Computed values

With r²SCAN+rVV10, we obtain for Tl2SnS3 [C2/m] a Vzz(Sn) of -7.47 ×10²¹ V/m² and an electric field gradient asymmetry η at the tin nucleus of 0.95. Calculations on an As substitutional on S (site 3 of 4) in ordered SnS₁.₆Se₀.₄ [P-3m1, trigonal] (1 in 24) with HSE06+D3(BJ) yield a theoretical largest Eg near the Fermi energy of 0.653 eV, a theoretical HOMO-LUMO gap of 0.653 eV, a total magnetic moment per cell of 1 μ_B and a largest atomic spin magnetic moment of 0.378 μ_B. Experimentally, undoped SnS1.6Se0.4 (alloy, P-3m1) has a band gap of 1.9 eV (300 K, piezoreflectance). Calculations on W2Be [I4/mcm] with r²SCAN yield a ρ_calc of 16.00 g/cc, an E_coh of 6.68 eV per atom and a D(EF) of 0.305 per eV per atom. With HSE, we obtain for BiTeOF7 [P21] a V/N of 21 Å^3/atom. With HSE, we obtain for ordered In₀.₆Ga₀.₄P₀.₈As₀.₂ [Imm2, orthorhombic] (-1% biaxial strain in the (001) plane) a theoretical direct gap Eg,dir of 1.377 eV, an elastic strain energy of 1.684 meV/atom and a mean in-plane stress σ∥ (positive = tensile) of -1.137 GPa. With r²SCAN+rVV10, we obtain for a Cmcm SrSn(010)/P-43m Cu₃TaSe₄(110) junction (remark: this method failed a lab check: work of separation) a work of separation of 0.923 J m-2. Calculations on C15 LuFe2 [Fd-3m] with r²SCAN yield a formation energy from the elements of -0.1 eV per atom. Calculations on MnCu₆Zn₂ intermetallic [C2/m, monoclinic] with r²SCAN yield a formation energy from the elements of -0.1 eV per atom. Calculations on Sr₂PdAu₃Bi₄ intermetallic [P-4m2, tetragonal] with r²SCAN+rVV10 yield a Vzz(Sr) of -0.76 ×10²¹ V/m², an electric field gradient asymmetry η at the strontium nucleus of 0.42, a size of the Sr NMR quadrupolar coupling CQ of 5.62 MHz, a highest zero-field quadrupole resonance frequency of the Sr nuclei of 0.923 MHz, a Vzz(Pd) of -0.85 ×10²¹ V/m² and an electric field gradient asymmetry η at the palladium nucleus of 0.00. Calculations on SeS₂ [P1, triclinic] with r²SCAN+rVV10 yield an energy above hull (E_hull) of 107 meV/atom, an E_coh of 2.84 eV per atom and a ρ_calc of 2.81 g/cc. Calculations on LaPd4Al3 [R-3m] with SG4 yield a N(E) within ~0.2 eV of EF of 0.522 states/eV per atom. With r²SCAN, we obtain for EuNbF₆ (europium niobium fluoride) [R-3m, rhombohedral] a total magnetic moment per atom of 1.0 μ_B/atom. Calculations on Rb5I4Cl [Immm] with r²SCAN+rVV10 yield an energy above hull (E_hull) of 15 meV/atom, an E_coh of 2.94 eV per atom, a ρ_calc of 3.51 g/cc and a formation energy per atom including spin-orbit coupling of -1.798 eV per atom. Calculations on Co₄Ir intermetallic [Imma, orthorhombic] with r²SCAN yield a bandgap calculated with spin–orbit coupling (SOC) of 0.00 eV. With HSE, we obtain for CaMgO2 [Pmmn] a theoretical band gap of 5.9 eV. With r²SCAN, we obtain for Sc₃RuRh₂Al₃ intermetallic [P-62m, hexagonal] an interband ε2 averaged over 800–2500 nm of 36.